Computed values

SevenNet-l3i5 (machine-learned potential) gives hexagonal close-packed Ti (biaxial ε_∥ = -1.6%, (0001) plane) (remark: without LO-TO splitting) a highest zone-center phonon of 103 cm⁻¹. r²SCAN gives TiWC2 (No. 194) (wavelength: 633, thickness: 10) a least plasma energy over polarisations of 1.63 eV, a reflectance at 633 nm of 60 %, a plasmonic quality −ε1/ε2 at 633 nm of 0.00, a lightness L* of 80, a redness a* of 2 and a yellowness b* of 8. r²SCAN gives AgHg2AsBr2 (P21) a density of 6.83 g/cm³, an energy above competing phases of 30 meV/atom and a cohesive energy of 1.89 eV/atom. In the lab, InSe (phase not stated) shows a density of 5.55 g/cm³. r²SCAN predicts that rocksalt InSe has a density of 6.39 g/cm³, a cohesive energy of 3.01 eV/atom and a states at Fermi level of 0.51 per eV per atom. r²SCAN predicts that In2AlAs2Sb (No. 119) (at the lattice parameters of In2GaAs2Sb) has a mean distance to the nearest neighbour of 2.609 Å and a mean distance from the Al site to its 4 nearest neighbours of 2.517 Å. r2SCAN+D4 predicts that YSeCl (P21/m) has a density of 3.77 g/cm³ and an energy above competing phases of 83 meV/atom. PBEsol gives RbIn4P2 (No. 139) a formation energy of -0.1 eV per atom. BLYP gives ordered Ta0.5Nb0.5B (No. 123) a density of states within about 0.2 eV of the Fermi level of 0.204 states/eV per atom and a mean Fermi velocity of 5.356 10⁵ m/s. r²SCAN gives Ba2CuPdO4 (No. 11) a density of 6.24 g/cm³ and a cohesive energy of 4.74 eV/atom. PBEsol gives AuAg2Sn (No. 187) a lowest optical phonon at the zone centre (negative if imaginary) of 42.17 cm⁻¹, a resistivity from phonons at 300 K (in the basal plane) of 8.003 μΩ cm, a resistivity from phonons at 300 K (along c) of 11.50 μΩ cm, an electron-phonon coupling constant λ of 0.522 and an electrons' mean free path at 300 K of 10.79 nm. PBE predicts that Ba2HfZrO6 (No. 123) (under 12 GPa) has a calculated smallest direct gap of 3.574 eV. Experiment gives BiSI (Pnma) a smallest direct gap of 1.63 eV (room-temperature photoluminescence peak). HSE06 gives demicheleite-(I) (BiSI) a calculated least direct gap of 2.54 eV. r²SCAN predicts that Ca2PN3 (No. 36) has a formation energy of -1.2 eV per atom. r²SCAN gives Mn2FeIr (No. 123) a calculated band gap of 0.0 eV. r2SCAN, of the electrons alone, at long wavelengths gives Rb2WO4 (No. 12) a refractive index of 1.594 and a birefringence of 0.012. r²SCAN predicts that ThCoBN (P4/nmm) has a phonon-limited resistivity at 300 K of 18 μΩ cm.